Calculated properties

intermetallic Sr$_{6}$RhIr (space group Amm2, orthorhombic); r2SCAN+rVV10; elastic constant (C44): 14.9 GPa; elastic constant (C55): 9.4 GPa; elastic constant (C66): 16.0 GPa
calcium-ferrite-type CaCr$_{2}$O$_{4}$, temp. 300 K; r2SCAN+U; frequency below which heat is carried in 100 nm grains (50%): 154 cm-1; frequency below which heat is carried in 100 nm grains (90%): 287 cm-1
Cl$_{2}$Fr$_{2}$I$_{4}$Mn (space group I4/mmm, tetragonal); LAK (remark: doubtful: it includes the strain energy of another functional's geometry); energy of mixing from Fr2MnCl6 and Fr2MnI6 in the Fm-3m structure: 10.80 meV/atom
ErPO$_{4}$ (erbium phosphate) (space group I4$_{1}$/amd, tetragonal); r²SCAN; bulk over shear modulus: 2.21; longitudinal sound speed: 6.45 km/s; transverse sound speed: 3.42 km/s; mean sound speed: 3.83 km/s; Debye temperature: 503 K; minimum lattice thermal conductivity: 1.4 W/(m K)
B19 PdTi (space group Pmma, orthorhombic), +1.2% biaxial strain parallel to (100); r²SCAN; lattice constant a: 4.507 Å; lattice constant b: 2.811 Å; lattice constant c: 4.934 Å; density: 8.197 g/cm³; mean distance to the nearest neighbour: 2.709 Å; shortest distance from Pd to its first shell of neighbours: 2.709 Å [measured: PdTi (Pmma): a = 4.56 Å (powder, X-ray diffraction, on the paper's own axes)]
technetium phosphide TcP$_{3}$ (space group Pnma, orthorhombic); r2SCAN with spin–orbit coupling; r2SCAN gap with the coupling: 0.48 eV
Rb2CO3 (space group P21/c); r²SCAN; rms displacement along one axis at 0 K (Rb): 0.053 Å; rms displacement along one axis at 0 K (C): 0.059 Å; rms displacement along one axis at 0 K (O): 0.076 Å
intermetallic Pd$_{6}$In$_{2}$Bi (space group P$\bar{6}$2m, hexagonal); r²SCAN; reflectance (450 nm): 51 %; reflectance (550 nm): 60 %; reflectance (633 nm): 61 %; reflectance (650 nm): 61 %
intermetallic Sc$_{7}$In (space group Fm$\bar{3}$m, cubic); r²SCAN; field gradient Vzz (In): 0.00 ×10²¹ V/m²
Y$_{4}$Al$_{2}$O$_{9}$ (YAM) (space group P2$_{1}$/c, monoclinic), N-on-O substitution (N$_{\mathrm{O}}$), 4e Wyckoff site, (x, y, z) = (0.11, 0.74, 0.54); HSE (remark: further charges may be stable); transition level above valence band (0/-1): 2.44 eV; transition level below conduction band (0/-1): 3.69 eV
intermetallic EuPd$_{2}$In$_{7}$ (space group I4/mmm, tetragonal); r²SCAN; mean Bader basin volume (Eu): 19.8 Å³; mean Bader basin volume (Pd): 22.2 Å³; mean Bader basin volume (In): 24.2 Å³
Dy-211 (BaCuDy$_{2}$O$_{5}$); HSE (remark: 4f moments left out); sizes of the largest moments within atomic spheres (Cu): 0.71 μB
Pb3Cl2Br4 (space group P-3m1), on the lattice of Sn3Cl2Br4; HSE12s; calculated smallest direct gap: 3.512 eV; median energy of the optical transitions: 6.497 eV
IrO$_{8}$S$_{2}$ (space group C2/m, monoclinic); r2SCAN+rVV10; electron density of states mass: 7.2 m_e; effective density of conduction states at 300 K: 4.8e+20 per cm³; distance to the next conduction band of its spin: 2.46 eV; hole mass: 2.8 m_e; hole density of states mass: 3.5 m_e; effective density of valence states at 300 K: 1.6e+20 per cm³
CuC2N3 (space group Cmcm), Cd on Cu's site; r2SCAN+rVV10 with HSE06 band edges; zero phonon line (hole capture at charge 0): 2.26 eV; relaxation energy (hole capture at charge 0): 0.56 eV; mean phonon energy (hole capture at charge 0): 60 meV; classical barrier to nonradiative capture (hole capture at charge 0): 1.31 eV; emission peak if radiative (hole capture at charge 0): 1.70 eV; emission width at 300 K (hole capture at charge 0): 0.47 eV
GaInP$_{2}$S$_{8}$ (space group P222, orthorhombic); r2SCAN+rVV10 shifted to the HSE06 gap; refractive index at 589 nm (along a): 2.23; refractive index at 589 nm (along b): 2.25; refractive index at 589 nm (along c): 2.09
Pb$_{2}$InTaO$_{6}$ (lead indium tantalate) (space group P4/mmm, tetragonal); r²SCAN; volume: 13.9 Å³/atom
cesium palladium fluoride CsPd$_{2}$F$_{5}$ (space group Imma, orthorhombic); r²SCAN; hole mass (along a): 0.51 m_e; hole mass (along c): 14 m_e; hole mass (along b): 21 m_e
cubic Cr$_{3}$Si(110) on top of orthorhombic Bi$_{2}$Al$_{4}$O$_{9}$(010); r2SCAN+rVV10; shortest distance across: 1.68 Å; interface dipole: 0.0538 eV
C$_{10}$H$_{14}$MnN$_{4}$O$_{8}$ (space group P$\bar{1}$, triclinic); r2SCAN+rVV10; electrons per atom (filled shells, N 2p): 3.0; band centre from the valence band top (filled shells, N 2p): -5.81 eV; electrons per atom (filled shells, H 1s): 0.5; band centre from the valence band top (filled shells, H 1s): -8.17 eV
palladium cadmium arsenide Pd$_{5}$CdAs (space group P4/mmm, tetragonal); r²SCAN; interband ε2 (3 eV): 10; interband ε2 (5 eV): 4.6
ordered Cd$_{0.5}$Zn$_{0.5}$Te (space group R3m, rhombohedral); HSE06 with spin–orbit coupling; undoped Seebeck coefficient with scattering by density of states (900 K): -774 μV/K
rubidium magnesium fluoride Rb$_{3}$MgF$_{6}$ (space group I4/m, tetragonal); r²SCAN; magnetic moment: 0.10 μB/atom
N$_{12}$OP$_{6}$Zn$_{4}$ (space group I$\bar{4}$3m, cubic), Al-on-Zn substitution (Al$_{\mathrm{Zn}}$), in equilibrium with the competing phases the host would decompose into; r2SCAN with HSE06 band edges; formation energy with Fermi level in mid gap: 1.38 eV